Task: estimate the PBE result for Ce3Sb in Pm-3m.
Answer: largest atomic moment 0.77 μB, magnetisation 0.29 T, size of the spin polarisation at Fermi level 38 % and lead of parallel spins over the best other order 21 meV per magnetic atom

Q: What does r2SCAN give for Gd2Cu3 in I4/mmm?
A: The largest atomic moment is 7.11 μB, the magnetisation is 0.00 T, the size of the spin polarisation at Fermi level is 0.0 % and the lead of parallel spins over the best other order is -7 meV per magnetic atom.

Task: estimate the r2SCAN result for YHf2N2 in P-3m1.
Answer: largest atomic moment 0.05 μB, magnetisation 0.07 T, size of the spin polarisation at Fermi level 33 % and lead of parallel spins over the best other order 4.8 meV per magnetic atom

Task: estimate the r2SCAN+rVV10 result for La3ScSb3 in I4/mmm (remark: the magnetic order is undecided).
Answer: largest atomic moment 0.69 μB, magnetisation 0.00 T, size of the spin polarisation at Fermi level 0.0 % and lead of parallel spins over the best other order -2 meV per magnetic atom

Q: What does r2SCAN give for Mn8Al7Si9 in P4mm (remark: the magnetic order is undecided)?
A: The largest atomic moment is 0.22 μB, the magnetisation is 0.04 T, the size of the spin polarisation at Fermi level is 97 % and the lead of parallel spins over the best other order is 1 meV per magnetic atom.

Task: estimate the r2SCAN+rVV10 result for Eu2SiO3S in C2/m.
Answer: largest atomic moment 6.75 μB, magnetisation 1.50 T and lead of parallel spins over the best other order 4 meV per magnetic atom

Q: What does r2SCAN give for CsMnF4 in Pbam (remark: the magnetic order is undecided)?
A: The largest atomic moment is 3.25 μB, the magnetisation is 0.46 T and the lead of parallel spins over the best other order is 0.0 meV per magnetic atom.
As measured, CsMnF4 (P4/n) has an ordered moment of 4 μB (for Mn, 2.2 K, neutron powder diffraction).

Task: estimate the r2SCAN+U result for Cd2FeO4 in Pbam.
Answer: largest atomic moment 3.45 μB, magnetisation 0.57 T, size of the spin polarisation at Fermi level 100 % and lead of parallel spins over the best other order 15 meV per magnetic atom

Q: What does r2SCAN give for Cs4Li2Pr4Bi5 in P-3m1 (remark: 4f moments left out)?
A: The largest atomic moment is 0.06 μB, the magnetisation is 0.01 T, the size of the spin polarisation at Fermi level is 26 % and the lead of parallel spins over the best other order is 17 meV per magnetic atom.

Task: estimate the r2SCAN result for RbFeGaAs2 in I-4m2.
Answer: largest atomic moment 3.01 μB, magnetisation 0.00 T, size of the spin polarisation at Fermi level 0.0 % and lead of parallel spins over the best other order -123 meV per magnetic atom

Q: What does r2SCAN+U give for MnSn2F6 in P21/c?
A: The largest atomic moment is 4.27 μB, the magnetisation is 0.00 T and the lead of parallel spins over the best other order is -1 meV per magnetic atom.

Task: estimate the r2SCAN result for Ba3Nb8O21 in P63/mcm (remark: the magnetic order is undecided).
Answer: largest atomic moment 0.28 μB, magnetisation 0.07 T and size of the spin polarisation at Fermi level 26 %

Task: estimate the r2SCAN result for GdZrH4 in P4/mmm.
Answer: largest atomic moment 6.89 μB, magnetisation 1.31 T, size of the spin polarisation at Fermi level 21 % and lead of parallel spins over the best other order 8 meV per magnetic atom

Task: estimate the r2SCAN+U+rVV10 result for NaFeCl4 in P21/c.
Answer: largest atomic moment 4.01 μB, magnetisation 0.00 T and lead of parallel spins over the best other order -74.9 meV per magnetic atom

Task: estimate the r2SCAN result for Hf2Co17 in R-3m.
Answer: largest atomic moment 1.91 μB, magnetisation 1.42 T, size of the spin polarisation at Fermi level 50 % and lead of parallel spins over the best other order 104 meV per magnetic atom

Q: What does r2SCAN give for Mn2Pt2Al in I4/mmm?
A: The largest atomic moment is 3.89 μB, the magnetisation is 0.00 T, the size of the spin polarisation at Fermi level is 0.0 % and the lead of parallel spins over the best other order is -329 meV per magnetic atom.

Task: estimate the r2SCAN+rVV10 result for CsFeTe2 in C2/m.
Answer: largest atomic moment 3.33 μB, magnetisation 0.00 T and lead of parallel spins over the best other order -388.3 meV per magnetic atom

Q: What does r2SCAN give for GdTaOs2 in Fm-3m?
A: The largest atomic moment is 7.00 μB, the magnetisation is 1.16 T, the size of the spin polarisation at Fermi level is 3 % and the lead of parallel spins over the best other order is 4 meV per magnetic atom.

Q: What does r2SCAN give for LiEu3N2 in P-3m1?
A: The largest atomic moment is 6.52 μB, the magnetisation is 1.79 T, the size of the spin polarisation at Fermi level is 86 % and the lead of parallel spins over the best other order is 10 meV per magnetic atom.

Task: estimate the PBE result for ZnNiMn2F8 in Immm.
Answer: largest atomic moment 4.15 μB, magnetisation 0.61 T and lead of parallel spins over the best other order -67 meV per magnetic atom

Task: estimate the PBE result for Gd2Zn2O2S3 in I-4m2.
Answer: largest atomic moment 6.77 μB, magnetisation 0.00 T and lead of parallel spins over the best other order -7 meV per magnetic atom

Q: What does r2SCAN give for Mn2CoPd4 in P2/m (remark: the magnetic order is undecided)?
A: The largest atomic moment is 4.13 μB, the magnetisation is 1.01 T, the size of the spin polarisation at Fermi level is 34 % and the lead of parallel spins over the best other order is -30 meV per magnetic atom.

Task: estimate the r2SCAN result for CrBeB in Cmcm.
Answer: largest atomic moment 0.89 μB, magnetisation 0.46 T, size of the spin polarisation at Fermi level 85 % and lead of parallel spins over the best other order 12 meV per magnetic atom

Q: What does r2SCAN+U give for LiMgFeV2O8 in Cm?
A: The largest atomic moment is 3.99 μB, the magnetisation is 0.00 T and the lead of parallel spins over the best other order is -3 meV per magnetic atom.

Q: What does r2SCAN+U give for Na3Cr3Ti2O10 in Cm?
A: The largest atomic moment is 2.40 μB, the magnetisation is 0.00 T and the lead of parallel spins over the best other order is -17 meV per magnetic atom.

Q: What does PBE give for MgCr2Ge2 in I4/mmm?
A: The largest atomic moment is 2.05 μB, the magnetisation is 0.00 T, the size of the spin polarisation at Fermi level is 0.0 % and the lead of parallel spins over the best other order is -104 meV per magnetic atom.

Q: What does r2SCAN+rVV10 give for EuCuScS3 in Cmcm (remark: the magnetic order is undecided)?
A: The largest atomic moment is 6.79 μB, the magnetisation is 0.00 T and the lead of parallel spins over the best other order is -1 meV per magnetic atom.

Task: estimate the PBE result for Gd3Ni3Bi4 in I-43d.
Answer: largest atomic moment 6.97 μB, magnetisation 0.35 T, size of the spin polarisation at Fermi level 7 % and lead of parallel spins over the best other order -6 meV per magnetic atom

Q: What does r2SCAN give for Gd2Ir3BeSi4 in P-4m2?
A: The largest atomic moment is 7.08 μB, the magnetisation is 0.00 T, the size of the spin polarisation at Fermi level is 0.0 % and the lead of parallel spins over the best other order is -8 meV per magnetic atom.

Q: What does r2SCAN+U give for Mn2TeO6 in P21/c?
A: The largest atomic moment is 3.37 μB and the magnetisation is 0.96 T.

Task: estimate the r2SCAN result for Sr4ThRu3O12 in P21/c.
Answer: largest atomic moment 1.13 μB, magnetisation 0.26 T and lead of parallel spins over the best other order 32 meV per magnetic atom

Task: estimate the r2SCAN+rVV10 result for GdZnI5 in C2/m.
Answer: largest atomic moment 7.01 μB, magnetisation 0.00 T and lead of parallel spins over the best other order -1 meV per magnetic atom